RuNiSi in P4/nmm by WC (remark: doubtful: it includes the strain energy of another functional's geometry) -> ΔH_f -0.42 eV atom⁻¹
BSiPN₄ in R3, No. 146 by DFT (r2SCAN) -> wavenumber of the lowest-lying optical phonon at the Brillouin zone centre (negative if imaginary) 199.2 1/cm, relative permittivity ε_r (electronic contribution, averaged over directions) 3.555, polarization-averaged long-wavelength refractive index 1.885, birefringence Δn (n_e − n_o) -0.017
orthorhombic SrSnO₃(001) deposited on B3 BeTe(110) by r2SCAN+rVV10 with HSE06 band edges -> VBM of SrSnO₃ relative to BeTe -2.53 eV, CBM of SrSnO₃ relative to BeTe -1.34 eV
Sc₂(SeO₃)(SeO₄)(TeO₃) in P2₁/c, No. 14, (100) face, terminated by a half-occupied layer of O over a half-occupied layer of O and Te, from the bulk band edges by hybrid DFT (HSE06) -> surface ionization energy 8.09 eV
C5H3CuN5O2 in C2/c by hybrid DFT (HSE06) -> calculated bandgap 2.96 eV
CaY₂Zr₃N₆ in C2/m, No. 12 by DFT (r2SCAN) -> elastic stiffness constant C46 -2.0 GPa
In₂Sn₅Bi₂ in C2/m, No. 12 by r2SCAN+rVV10 -> wavelength of the reflectance dip 710 nm, R at the reflectance dip 78 %
Co₈Pt₃ (100) in C2/m, No. 12, film thickness 11.7 Å by vdW-DF2 -> workfunction 5.09 eV
Cs₃LaPu₂Se₆ in C2/m, No. 12 by r2SCAN+rVV10 -> ΔH_f -1.92 eV atom⁻¹
SnZnSe₂ in Pmmn, No. 59 by hybrid DFT (HSE06) -> calculated bandgap 0.47 eV
Y₃SnB in Pm-3m, No. 221 by DFT (r2SCAN) -> calculated band-gap energy (incl. SOC) 0.00 eV
silver copper sulfide in Pnma, No. 62 by DFT (r2SCAN) -> highest linear electro-optical (Pockels) coefficient 0.00 pm/V, max. electro-optic FOM (n³r) 0.00 pm/V, maximum n³r/ε with ε along the applied field 0.00 pm/V
MgFe2Mo2O8Cl2 in C2/m by r2SCAN+U -> Néel temperature T_N 31 K, mean-field estimate of the ordering temperature 68 K, Θ_CW -68 K, spin-wave bandwidth 8.8 meV, spin-wave velocity v_sw (maximum) 6.3 km s⁻¹, slowest spin-wave velocity v_sw 1.5 km s⁻¹
AgMoBrCl₆ in P1, No. 1 by r2SCAN+rVV10 -> electron band mass 2.00 mₑ
KNaGdTaO₅ in P4/nmm, No. 129 by DFT (r2SCAN) -> m_h (∥ ab) 0.94 mₑ
trirutile LiNbWO₆ by DFT (r2SCAN) -> volume per atom 11.3 Å3/atom; vs experiment: volume 11.29 Å³/atom (diffraction)
Li3BO3 in P21/c, Co on Li's site, site 4e at 0.01 0.23 0.48 by r2SCAN with HSE06 band edges -> number of singly occupied orbitals in the +1 charge state 3, number of singly occupied orbitals in the 0 charge state 2, number of singly occupied orbitals in the -1 charge state 1, number of singly occupied orbitals in the -2 charge state 0.00
InP0.5Sb0.5/GaSb on GaSb(001) by HSE06+SOC -> CBM of GaSb relative to InP₀.₅Sb₀.₅ 0.376 eV, VBM of InP₀.₅Sb₀.₅ relative to GaSb -0.271 eV, calculated E_g(InP₀.₅Sb₀.₅) 0.483 eV, calculated E_g(GaSb) 0.589 eV
cesium aluminate (100) in I4/mmm, No. 139 by DFT (r2SCAN) -> surface energy γ 0.84 J m-2
Na₂BeTiS₄ in I-4, No. 82 by DFT (r2SCAN) -> ΔH_f -1.35 eV atom⁻¹
Y₈CSe₄S₃ in R-3m, No. 166 by DFT (r2SCAN) -> free-carrier plasma energy without interband screening 2.95 eV, lowest unscreened intraband plasma energy over electric-field directions 2.57 eV, lowest plasmon energy 2.33 eV, width of the transparent region above the plasmon frequency 0.00 eV, localised surface plasmon Q factor (−ε_1/ε_2) for 633 nm light 0.65, solar absorptance of an opaque sample 49 %
face-centered cubic Al(110) on top of tetragonal AgTcO₄(112) by r2SCAN+rVV10 -> shortest nearest-neighbor distance across the interface 1.74 Å, interface dipole -1.40 eV
La₆NiTe₅ in C2/m, No. 12 by r2SCAN+rVV10 -> formation energy relative to the convex hull 17 meV atom⁻¹, cohesive energy E_c 5.13 eV atom⁻¹, calculated density 6.47 g/cm³, formation energy with SOC -1.556 eV atom⁻¹
MgMnGe in P4/nmm, No. 129 by DFT (LDA) -> magnetic moment per atom 0.59 μB/atom